Calculated properties

r²SCAN predicts that CaAu2Zn4 (space group P42/mnm) has an average Bader charge of Ca of 1.45 e, an average Bader charge of Au of -1.18 e and an average Bader charge of Zn of 0.23 e.
HSE predicts that Cs2CdBr2Cl2 (space group I4/mmm) has a calculated electronic band gap of 4.06 eV.
r2SCAN+rVV10 predicts that a HfSe3/PtTe2 heterobilayer (remark: unreliable, as it has next to no gap) has an interlayer binding energy of 16.35 meV/Å^2, an interlayer separation of 3.605 Å and an interface dipole Δ of 0.163 eV.
r²SCAN gives NaVO2F2 (space group P21) a magnitude of e²qQ/h at the V site of 5.96 MHz and a position of the highest-frequency peak in the vanadium NQR spectrum of 1.17 MHz.
r2SCAN+rVV10 predicts that Ta2CSe2 (space group R-3m) has a density of states at the Fermi level with spin-orbit coupling of 0.18 per eV per atom.
r²SCAN predicts that FeNi5Zn4 (space group P4/mmm) has a d ln μ/d ln V of the magnetic moment μ of 0.78 and a bulk modulus of elasticity of 169 GPa.
r2SCAN with HSE06 band edges gives C on O's site in Na4GeO4 (space group P-1) (site 2i at 0.35 0.85 0.93, in the growth that favours it most) an E_f(q = -2, EF = E_VBM) of 12.60 eV.
r²SCAN predicts that GdHPo (space group P-6m2) has a total magnetic moment per atom of 0.00 μB/atom.
r2SCAN+rVV10 predicts that K3Ce3ThSe8 (space group R-3m) has an average Bader charge of K of 0.81 e, an average Bader charge of Ce of 1.82 e, an average Bader charge of Th of 2.24 e and an average Bader charge of Se of -1.27 e.
r2SCAN+rVV10 with HSE06 band edges predicts that a BaAgP (10-10)/BaO (100) stack has a valence-band edge of BaAgP above that of BaO of 2.07 eV and a conduction-band edge of BaAgP above that of BaO of -0.42 eV.
HSE06 + SOC gives holes in GaH2(BH4) (space group C2/c) a thermoelectric power at 600 K and a carrier density of 1e+18 cm⁻³ of 695 uV/K, a thermoelectric power at 600 K and a carrier density of 1e+19 cm⁻³ of 497 uV/K, a thermoelectric power at 600 K and a carrier density of 1e+20 cm⁻³ of 301 uV/K and a thermoelectric power at 600 K and a carrier density of 1e+21 cm⁻³ of 124 uV/K.
r2SCAN+rVV10 predicts that the Ti (10-11)–1L SnSe interface (remark: the sheet didn't stay whole) has a Wad (unrelaxed) of 4.265 J/m^2, a work function Φ of the contact of 4.058 eV and a change in E_vac after adding the 2D layer of 0.159 eV.
r²SCAN gives La4PdAl12 (space group Im-3m) a g(EF) of 0.25 per eV per atom.
r²SCAN predicts that Ba2Gd2Co6Si6I (space group I4/mmm) has a maximum local moment m_max of 7.11 μB, a volume magnetization μ0M of 0.00 T, a spin polarization ratio at the Fermi energy (absolute value) of 0.00 % and an energy of the lowest non-ferromagnetic order relative to the ferromagnetic state of -25 meV per magnetic atom.
HSE06 + SOC predicts that CuInMo2O8 (space group C2/c) has an intrinsic thermopower at 600 K of -329 uV/K and an intrinsic thermopower at 900 K of -253 uV/K.
r2SCAN+rVV10 predicts that BaSr5S6 (space group C2/m) (600 K) has a Λ_median of heat-carrying phonons of 32 nm, a v_median of heat-carrying phonons of 2.5 km/s and a median relaxation time of heat-carrying phonons of 12 ps.
GGA-PBEsol gives Zn2SnTe2Se2 (space group P2) (P = 2 GPa) a frequency of the lowest Γ-point optical mode (negative values denote imaginary frequencies) of 47.47 cm^-1.
r2SCAN+rVV10 predicts that SrAuSb (space group P63/mmc) has an optical reflectivity R at 450 nm of 49 %, an optical reflectivity R at 550 nm of 51 %, an optical reflectivity R at 633 nm of 52 % and an optical reflectivity R at 650 nm of 51 %.
r²SCAN gives ordered Ga0.4Al0.6N (space group I4/mmm) an average volume per atom of 8.7 Å3/atom.
optB86b-vdW gives As2Te (space group P-3m1) an enthalpy of formation of 0.03 eV per atom.
r2SCAN+rVV10 gives GaBr3 (space group P21/c) a b-axis hole mass mh,b of 2.3 m0, a m* of holes at 2° from the c-axis of 2.6 m0 and a hole effective mass at 2° from the normal to the bc plane of 8.4 m0.
r2SCAN+rVV10 predicts that the (20-1) facet of SrLaO (space group C2/m) (O termination above SrLa) has a surface relaxation Δz of the outer O atoms (relative to the slab center, outward positive) of -0.02 Å.
r²SCAN predicts that CsPd2Si2 (space group I4/mmm) has an enthalpy of formation of -0.35 eV per atom.
r²SCAN predicts that CaPdAu4 (space group F-43m) has an enthalpy of formation of -0.44 eV per atom.
r2SCAN+rVV10 predicts that mixed-valence perovskite CsAuCl3 (300 K) has a lattice thermal conductivity along the a axis within a single 100 nm grain of 0.49 W m-1 K-1, a lattice thermal conductivity along the b axis within a single 100 nm grain of 0.49 W m-1 K-1 and an intragrain lattice thermal conductivity along c for a grain size of 100 nm of 0.44 W m-1 K-1.
HSE predicts that Ta2Ti3Mn (space group R-3m) has a frequency of the lowest Γ-point optical mode (negative values denote imaginary frequencies) of 130.8 cm^-1.
vdW-DF-cx gives spinel CdCr2S4 a site-resolved spin magnetic moment of Cr of 2.71 μB. In experiments on it, the ordered moment is 3 μB (normal cubic spinel, single crystal, for Cr, 2 K, SQUID magnetometry).
HSE predicts that the (102) surface of BaZnAsF (space group P4/nmm) (ending in ZnF over BaAs, from the bulk band edges) has a surface ionisation energy of 3.72 eV.
r²SCAN predicts that Ga2SbTeSe3 (space group Cm) has a mean Se–neighbor distance (2 nearest neighbors) of 2.432 Å and a mean Te–neighbor distance (2 nearest neighbors) of 2.652 Å.
r2SCAN+rVV10 predicts that LaSnSe (space group P4/nmm) has an average volume per atom of 28.2 Å3/atom.
r²SCAN gives the point defect Br_S (next to 1 Cu and 3 Ti) in Cu2CoTi3S8 (space group R-3m) (1 of 16 replaced) a cell parameter a of 7.032 Å, a cell length c of 17.30 Å, a doped-site bond distance d_avg, averaged over the 4 nearest neighbours of 2.670 Å and a lattice volume change on a per-atom basis of 2.293 %.
r2SCAN+rVV10 and r2SCAN predicts that ordered Cd0.75Zn0.25Se (space group P-43m) (remark: signs depend on the cell's orientation) has a piezo constant e14 of 0.19 C/m2.